1. MnNiAl2 in P4/mmm: DFT (PBEsol) crystal density 5.713 g/cm3, average nearest-neighbour interatomic distance 2.498 Å, a 2.780 Å, lattice constant c 6.301 Å, mean interatomic distance between nickel and its 12 nearest neighbouring atoms 2.577 Å
2. (100)-oriented Eu3InO surface in Pm-3m, No. 221: RPBE DFT-RPBE adsorption energy E_ads of H -0.63 eV, NH adsorption energy (RPBE) -1.02 eV, ΔE_H* − ΔE_NH* from RPBE 0.39 eV
3. C26H37ClO6SSi in P1, No. 1: r2SCAN+rVV10 electron band mass 34.00 m_e
4. Rb4As2Se5 in Cm, No. 8: r2SCAN+rVV10 hull distance 32 meV/atom, cohesive energy E_c 3.00 eV/atom, crystal density 3.67 g/cm3
5. ZnB2O4 in C2/c, No. 15, at 600 K: r2SCAN meta-GGA frequency at 50% cumulative lattice thermal conductivity 204 1/cm, frequency at 90% cumulative lattice thermal conductivity 681 1/cm
6. BaAg2SnS4 in I222, No. 23: r2SCAN meta-GGA clamped-ion dielectric permittivity ε(∞) 6.15
7. Cr3Si-type V3Ge, -2.4% uniaxial strain along [110]: DFT (PBEsol) V/N 13.0 A^3/atom; vs observed: unstrained V3Ge (Pm-3n): volume = 13.61 Å³/atom (diffraction)
8. MnIr3 in Pmmm: r2SCAN meta-GGA bare plasma frequency ω_pl 4.79 eV, rms Fermi velocity ⟨v_F²⟩^(1/2) 4.15 ×10⁵ m/s, ρλ 9.57 ×10⁻¹⁶ Ω m², lowest plasma frequency ω_p 3.27 eV, largest principal plasma frequency 5.78 eV, ρλ product along the best axis 7.20 ×10⁻¹⁶ Ω m²
9. MoFe2P12 in Pbcn, No. 60, As atom occupying a P lattice site (As_P), site 8d at 0.09 0.44 0.36, in the growth that favours it most: r2SCAN with HSE06 band edges defect formation energy at the valence band maximum (q = 0) 0.33 eV
10. HfPtSi in F-43m, No. 216, temperature: 300: r2SCAN meta-GGA max. principal κ_L (300 K, BTE, r2SCAN) 22.87 W m-1 K-1, average LTC at 300 K excluding isotope scattering, from r2SCAN Boltzmann transport calculations 23.53 W m-1 K-1, four-phonon contribution to the total scattering rate of heat-carrying phonons at 300 K (BTE, r2SCAN) 6.2 %, cutoff MFP giving half of the total lattice thermal conductivity at 300 K by the BTE with the r2SCAN meta-GGA 103.7 nm, r2SCAN phonon thermal conductivity in the a direction at 300 K from Boltzmann transport theory 22.87 W m-1 K-1, component of the lattice thermal conductivity tensor along b at 300 K (DFT-r2SCAN, BTE) 22.87 W m-1 K-1
11. SrLa4In5 in P4/mmm, No. 123: r2SCAN meta-GGA shortest La–In distance 3.40 Å, shortest Sr–In distance 3.51 Å
12. Au5Ag in Cmmm, (010) surface, 12.4 Å film: HSE06 hybrid DFT calculated E_gap 0.00 eV
13. MgCu3 in I4/mmm: r2SCAN meta-GGA bare plasma frequency ω_pl 8.61 eV, rms Fermi velocity ⟨v_F²⟩^(1/2) 11.2 ×10⁵ m/s, ρλ 7.53 ×10⁻¹⁶ Ω m², lowest plasma frequency ω_p 8.46 eV, largest principal plasma frequency 8.90 eV, ρλ product along the best axis 7.05 ×10⁻¹⁶ Ω m²
14. MgMoN2 in P6_3/mmc, No. 194: a thermal average over PBEsol's bands (fitted to HSE06's) valence-band conductivity effective mass based on HSE06 bands 0.432 m_e
15. Cs2Mn3Te4 in Ibam, neutral Cs vacancy, 36-atom cell: HSE06 hybrid DFT (remark: not the ground state; doubtful: the k-mesh, or the interpolation on it, may be too coarse) calculated widest band gap in the vicinity of the Fermi level 1.789 eV
16. Ba2CaSn2Sb4 in C2/m, No. 12: r2SCAN+rVV10 DOS-weighted average of E − E_F over occupied Sb 5s states -9.50 eV, 5p-projected electron count per Sb site in the occupied bands 4.0, DOS-weighted average of E − E_F over occupied Sb 5p states -2.78 eV
17. V3WMo8 in Immm: r2SCAN meta-GGA formation energy from the elements -0.11 eV/atom
18. ZrVSi2O7 in C2, No. 5: HSE06 hybrid DFT clamped-ion dielectric permittivity ε(∞) 3.31, real part of the refractive index 1.82, birefringence magnitude 0.065, sub-bandgap reflectance 0.084, electronic polarizability volume 13.4 Å³ per formula unit
19. MnAu5Zn6 in Immm: r2SCAN meta-GGA logarithmic volume derivative of the magnetic moment 0.34, hydrostatic bulk modulus 123 GPa
20. La5Sc4Sn4 in I4/m, No. 87: r2SCAN meta-GGA bare plasma frequency ω_pl 1.50 eV, rms Fermi velocity ⟨v_F²⟩^(1/2) 2.15 ×10⁵ m/s, ρλ 52.6 ×10⁻¹⁶ Ω m², lowest plasma frequency ω_p 1.01 eV, largest principal plasma frequency 2.16 eV, ρλ product along the best axis 26.7 ×10⁻¹⁶ Ω m²
21. Ir2HfAl in I4/mmm, No. 139: r2SCAN meta-GGA mean Ir Bader volume 22.5 Å3, mean Hf Bader volume 11.3 Å3, mean Al Bader volume 5.9 Å3
22. Zr2GaSb3 in P-4m2, No. 115, neutral Sb vacancy (V_Sb) (9-fold site), 24-atom cell, from the pure elements: optB88-vdW (remark: doubtful: it includes the strain energy of another functional's geometry) ΔE_f 2.83 eV
23. ordered Sc3Sn0.5Ge0.5Se2 in C2/m, No. 12, on the lattice of Sc6SnGeS4: r2SCAN+rVV10 density of states N(E) averaged over approximately E_F ± 0.4 eV 0.423 states/eV per atom
24. VRhGe in Pnma, No. 62: r2SCAN meta-GGA bulk elastic modulus 168 GPa
25. Li2HgGeS2Se2 in Fmm2, No. 42, -2% biaxial strain in the (001) plane: GLLB-SC electron band mass 0.21 m_e
26. Y2InSbO7 in Ama2, No. 40: r2SCAN meta-GGA static dielectric constant 17.3
27. KGaH4 in Pnma, No. 62: r2SCAN meta-GGA √⟨u_a²⟩ of H at 298 K 0.251 Å, u_rms(H) along b at 298 K 0.260 Å, r.m.s. amplitude of thermal vibration of H along the c-axis at T = 298 K 0.255 Å
28. BaPtAl2 in R-3m: r2SCAN meta-GGA V_zz(Ba) -10.1 ×10²¹ V/m², electric field gradient asymmetry η at the barium nucleus 0.00, Ba quadrupolar coupling magnitude 57.8 MHz, highest-frequency Ba NQR line 28.9 MHz, V_zz(Al) 3.93 ×10²¹ V/m², electric field gradient asymmetry η at the aluminum nucleus 0.00
29. Y6Pd2Si in P-62m, No. 189: r2SCAN meta-GGA ⟨q_Bader⟩(Y) 1.28 e, ⟨q_Bader⟩(Pd) -2.44 e, ⟨q_Bader⟩(Si) -2.79 e
30. ScHfTe4 in P2/m, No. 10: r2SCAN+rVV10 calculated E_gap 0.00 eV
31. Y3Cu2PdIn3 in P-62m: HSE06 hybrid DFT V/N 21.5 A^3/atom
32. Zr2(PO4)3 in R-3c: r2SCAN meta-GGA N(E_F) 0.48 per eV per atom